HSE06@PBE run on monoclinic HfO2 [P21/c], (010) surface, 5.2 Å film finished: calculated smallest direct gap = 3.430 eV [measured: bulk HfO2 (monoclinic, P21/c): smallest direct gap = 5.61 eV (powder, 300 K, diffuse reflectance)]
HSE06@PBE run on GaAlSb2 [P-4m2, no. 115] finished: calculated smallest direct gap = 1.139 eV
TASK run on BeCdZnTe3 [P3m1, no. 156] finished: calculated smallest direct gap = 2.489 eV
DFT (r2SCAN) run on cubic BN, [110] axis strained uniaxially by -1% finished: calculated smallest direct gap = 9.370 eV [measured: BN (hexagonal (h-BN), P63/mmc): smallest direct gap = 6.45 eV (film, doped, 300 K, photocurrent excitation spectroscopy)]
HSE06@PBE run on Li2HOI (001) surface [Pnma, no. 62], 13.0 Å slab finished: calculated smallest direct gap = 4.818 eV
GW (G0W0@PBEsol) run on PbF2 [Fm-3m], at 20 GPa finished: calculated smallest direct gap = 6.535 eV [measured: PbF2 (cubic, Fm-3m) at ambient pressure: band gap = 5.0 eV]
HSE06@PBE run on MgI2 [R-3m, no. 166], ε_biax = -0.8% in the (0001) plane finished: calculated smallest direct gap = 4.626 eV
hybrid DFT (HSE06) run on zinc blende AlAs (110) surface, 14.1 Å slab finished: calculated smallest direct gap = 2.045 eV [measured: bulk AlAs (F-43m): smallest direct gap = 2.9 eV (300 K)]
hybrid DFT (HSE06) run on CuScO2 [R-3m] finished: calculated smallest direct gap = 3.774 eV [measured: CuScO2 (3-layer polytype, R-3m): optical gap = 3.88 eV (powder, UV-vis absorption spectra)]
hybrid DFT (HSE06) run on MgTe, film, in (10-10) orientation,, ≈7 Å thick, Te → Se substitution at the outermost Te sites finished: calculated smallest direct gap = 2.319 eV
HSE06@PBE run on GeSi7C8 [P3m1] finished: calculated smallest direct gap = 4.375 eV
DFT-PBE run on HfSn2SiO8 [Pmmm, no. 47], ε_biax = +2% in the (001) plane finished: calculated smallest direct gap = 1.420 eV